r2SCAN+rVV10 predicts that In4AuS3 (Pmmn, No. 59) has a resistivity times mean free path along worst axis of 277 ×10⁻¹⁶ Ω m².
r2SCAN predicts that In2Au4MgLa (R-3m, No. 166) has a field gradient Vzz (La) of 1.26 ×10²¹ V/m², a field gradient's asymmetry (La) of 0.00, a quadrupole coupling size (La) of 6.30 MHz, a highest NQR line (La) of 1.35 MHz, a field gradient Vzz (Mg) of 0.97 ×10²¹ V/m² and a field gradient's asymmetry (Mg) of 0.00.
PET-MAD-S 1.6 (machine-learned potential) gives MgSr2S3 (P-3m1, No. 164) a bulk modulus of 59 GPa.
rev-vdW-DF2 predicts that BeBr2 (Pmc21) has a volume of 24 Å³/atom. In the lab, BeBr2 (Ibam) shows a volume of 26.77 Å³/atom (diffraction).
r2SCAN predicts that Ru2Ca2CAs2 (C2/m, No. 12) has a colour CIELAB (L*) of 71, a colour CIELAB (a*) of 0.00, a colour CIELAB (b*) of -2 and a colour CIELAB (C*) of 2.
r2SCAN+SOC gives Mo2VTiN2 (Imm2, No. 44) a volume of 11 Å³/atom.
r2SCAN gives Ni4Co (R-3m, No. 166) a magnetic moment of 1.0 μB/atom.
MS0 gives AlRh (P4/mmm, No. 123) (constrained to the AgAl lattice) a density of states within about 0.2 eV of the Fermi level of 0.417 states/eV per atom and a mean Fermi velocity of 7.225 10⁵ m/s.